Simulation summary

1. K5Ni6O12 (P1): r2SCAN+U volume 15.2 Å³/atom
2. TaW3Mo4 (Pmmm): PET-OMat-S (machine-learned potential) volume 16.2 Å³/atom
3. Ga6PAs5 (C2), uniaxial strain ∥ [100]: +3%: DFT-HSE06 volume 22.8 Å³/atom
4. Fe4O5 (Cmcm): DFT-r2SCAN volume 9.8 Å³/atom; vs observed: volume = 9.94 Å³/atom (diffraction)
5. Zr3MoCo8 (R3m): DFT-r2SCAN volume 13.6 Å³/atom
6. HgIn4Te3 (P2/c): r2SCAN+rVV10 volume 29.2 Å³/atom
7. NdIr2 (Fd-3m): HSE06+D3 volume 17.7 Å³/atom; vs observed: volume = 18.33 Å³/atom (diffraction)
8. rock-salt MnO (Fm-3m): DFT-r2SCAN volume 10.8 Å³/atom; vs observed: volume = 10.97 Å³/atom (diffraction)
9. Sr2Ag2O5 (Pna21): r2SCAN+U+rVV10 volume 15.5 Å³/atom
10. Ba5P2OSe (P4/mmm): MACE-MPA-0 (machine-learned potential) volume 34.3 Å³/atom
11. Ga2SiO4 (Pna21): DFT-r2SCAN volume 14.8 Å³/atom
12. RbMnUTe5 (Pmma): r2SCAN+rVV10 volume 32.4 Å³/atom